DFT results

vacancy-ordered double perovskite cesium titanium(IV) chloride | GLLB-SC | calculated bandgap 4.00 eV; vs expt.: Cs2TiCl6 (Fm-3m): optical gap 2.54 eV (film, optical absorption onset)
rhombohedral caesium cadmium nitrite [#146] | HSE06 hybrid DFT | ΔHf -0.62 eV/atom
orthorhombic lutetium oxide iodide [#63] | HSE06 hybrid DFT | calculated lowest direct bandgap 4.67 eV
monoclinic PtPdS4 [#10], atomically thin sheet, 1 layer | PBE+D3(BJ) | energy of cleavage 0.61 J/m²
tetragonal Ag5Cl7 [#139] | HSE06 hybrid DFT | ΔHf -0.46 eV/atom
tetragonal Be4P2Te [#119] | HSE06 hybrid DFT | ΔHf -0.33 eV/atom
orthorhombic K2SnAs2 [#72] | a fit to the RPA's screening (on r2SCAN's bands) | inverse screening length μ 1.09 Å⁻¹
rhombohedral ordered InTe0.5Se0.5 [#160], atomically thin sheet, 1 layer | MACE-MPA-0+D3(BJ) (machine-learned potential) | energy of cleavage 0.30 J/m²
tetragonal AgCd4P3 [#119] | r2SCAN meta-GGA | volumetric mass density 5.99 g/cc | E_hull (compound itself excluded from the hull) 122 meV per atom | cohesive energy of the solid 2.19 eV/atom | density of states at the Fermi level 0.00 per eV per atom
rhombohedral HgZnSSe [#160] | DFT (PBEsol) | cell volume per atom 23.9 A^3/atom
orthorhombic CsSiN2H [#63] | r2SCAN+rVV10 | cell volume per atom 16.3 A^3/atom
Be4IBrF6 [Cm] | DFT (PBE) | Fröhlich coupling constant for electrons 1.90 | large electron polaron binding energy 153.0 meV | Fröhlich αh 5.54 | electronic dielectric constant used for the polaron calculation 2.22 | total (electronic + ionic) dielectric constant used for polaron modeling 4.1 | ⟨ħω_LO⟩ 79 meV
Be2NF [Pmmn] | r2SCAN+rVV10 | volumetric mass density 2.81 g/cc | E_hull (compound itself excluded from the hull) 123 meV per atom | cohesive energy of the solid 5.35 eV/atom
tetragonal KNaTe [#129] | r2SCAN+rVV10 | cell volume per atom 34.2 A^3/atom; vs expt.: KNaTe (Pnma): volume 33.78 Å³/atom (diffraction)
tetragonal BaPt2In2 [#139] | r2SCAN+rVV10 | ΔHf -0.77 eV/atom
rutile-type silicon(IV) oxide | revPBE+D3(BJ) | cell volume per atom 7.8 A^3/atom; vs expt.: volume 7.77 Å³/atom (diffraction)
orthorhombic potassium tetrabromogallate [#40] | r2SCAN+rVV10 | volumetric mass density 3.46 g/cc | E_hull (compound itself excluded from the hull) 5 meV per atom | cohesive energy of the solid 2.99 eV/atom
cubic AgAl5S8 [#216] | r2SCAN meta-GGA | ΔHf -1.13 eV/atom
CdMg2ZnS3Se [Cm] | GLLB-SC | hole eff. mass (directional harmonic avg.) 0.618 m0
monoclinic TiTeSe [#10] | r2SCAN, for the best-conducting or the mean polarisation | lowest plasmon excitation energy (polarization-averaged or polarized along the best-conducting direction) 6.27 eV
tetragonal Ti2RuAl [#123] | DFT (PBEsol) | mean ρ0 × λ over crystal directions 11.11 10⁻¹⁶ Ω m² | resistivity–mean free path product in the basal plane 9.719 10⁻¹⁶ Ω m² | bulk resistivity × MFP, c direction 15.56 10⁻¹⁶ Ω m² | isotropic Poisson ratio (VRH) 0.350 | longitudinal sound velocity vl (polycrystalline) 6.101 km/s | vt (polycrystal) 2.934 km/s
rhombohedral RbLuS2 [#166] | r2SCAN+rVV10 | frequency of the lowest-lying optical mode 75 cm⁻¹ | highest vibrational frequency 301 cm⁻¹
SnCl3 [R-3] | r2SCAN meta-GGA | ΔHf -1.10 eV/atom
triclinic Li4Ti3O7 [#1] | r2SCAN+U | total magnetic moment per atom 0.00 μB per atom
InGaAl2N4 [I-42m] | DFT-LDA | ΔHf -1.10 eV/atom
trigonal ScAl2N3 [#156] | PBE0 | calculated smallest direct gap 5.059 eV
trigonal TlBe2I5 [#157] | DFT (PBE) | ΔHf -0.57 eV/atom
HfGeSb2Te6 [Cm] | r2SCAN+rVV10 | ΔHf -0.34 eV/atom
monoclinic PbB2O3F2 [#7] | r2SCAN+rVV10 | volumetric mass density 6.49 g/cc | cohesive energy of the solid 5.84 eV/atom
rhombohedral YbZrO3 [#161] | r2SCAN meta-GGA | ε∞ (r2SCAN) 8.71
orthorhombic BaCo2O4 [#44] | r2SCAN+U | volumetric mass density 4.81 g/cc
orthorhombic CsNaRhH5 [#25] | r2SCAN meta-GGA | cell volume per atom 15.1 A^3/atom